Calculated properties

Compound & Symmetry & Method & Remark & Result & measured \\
\hline
KNaMoO$_2$F$_4$ & No. 129 & r2SCAN & - & density 3.00 g/cm³ & - \\
AlWO$_4$ & No. 12 & r²SCAN+U & - & density 7.67 g/cm³; energy above competing phases -18 meV/atom & density = 7.69 g/cm³ (single crystal) \\
YGaO3 & Pnma & r²SCAN+rVV10 & - & density 5.61 g/cm³; energy above competing phases 47 meV/atom; cohesive energy 6.23 eV/atom & - \\
lead iodide & No. 62 & PBEsol & - & density 5.885 g/cm³; mean distance to the nearest neighbour 3.190 Å; lattice constant a 15.56 Å; lattice constant b 4.573 Å; lattice constant c 7.313 Å; mean distance from the Pb site to its 7 nearest neighbours 3.403 Å & PbI2 (P-3m1): density = 6.2 g/cm³ (300 K) \\
LiAg$_2$AuSi$_2$P$_4$ & No. 5 & r2SCAN & - & density 5.48 g/cm³; energy above competing phases 27 meV/atom; cohesive energy 3.61 eV/atom & - \\
Mn$_4$Fe$_4$Pt & No. 139 & PBEsol & - & density 10.38 g/cm³; mean distance to the nearest neighbour 2.369 Å; lattice constant a 8.574 Å; lattice constant c 2.779 Å; mean distance from the Pt site to its 8 nearest neighbours 2.560 Å & - \\
Li3WO4(OH) & P1 & r2SCAN & - & density 5.03 g/cm³; energy above competing phases 9 meV/atom; cohesive energy 5.12 eV/atom & - \\
In2Al2N3As & P-4m2 & r2SCAN & - & density 5.415 g/cm³; mean distance to the nearest neighbour 2.097 Å; lattice constant a 3.198 Å; lattice constant c 12.01 Å; mean distance from the N site to its 4 nearest neighbours 1.990 Å & - \\
BiTe & P-3m1 & r²SCAN+rVV10 & - & density 8.00 g/cm³; energy above competing phases 4 meV/atom; cohesive energy 2.75 eV/atom; states at Fermi level 0.02 per eV per atom & density = 8.23 g/cm³ (tsumoite, calculated from X-ray cell) \\
Gd$_2$SbO$_2$ & No. 139 & PBEsol & - & density 7.941 g/cm³; mean distance to the nearest neighbour 2.486 Å; lattice constant a 3.841 Å; lattice constant c 13.28 Å; mean distance from Sb to its 20 nearest neighbours 3.692 Å & a = 3.89 Å (single crystal, 293 K, single-crystal X-ray diffraction) \\
BiCuVO$_6$ & No. 7 & r²SCAN+rVV10 & - & density 6.88 g/cm³; energy above competing phases 198 meV/atom; cohesive energy 4.63 eV/atom & - \\
Th$_3$Mn$_9$Fe$_2$B$_4$ & No. 191 & r2SCAN & - & density 8.85 g/cm³; energy above competing phases 66 meV/atom; cohesive energy 4.64 eV/atom; states at Fermi level 0.73 per eV per atom & - \\
Cs$_2$AgIn$_2$GaTe$_6$ & No. 15 & r2SCAN & - & density 5.01 g/cm³; energy above competing phases -3 meV/atom; cohesive energy 2.87 eV/atom & - \\
amorphous La72Sr28 oxide & - & r²SCAN+rVV10 & a learned potential made the glass & density 5.69 g/cm³ & - \\
Mn6AlGe & P4/mmm & r2SCAN & - & density 6.39 g/cm³ & - \\
amorphous calcium-tantalum-tungsten (55 at.% Ca, 31 at.% Ta and 14 at.% W) & - & r2SCAN & a learned potential made the glass & density 5.530 g/cm³; mean coordination 12.12; mean bond length 3.470 Å; formation energy 0.356 eV/atom & - \\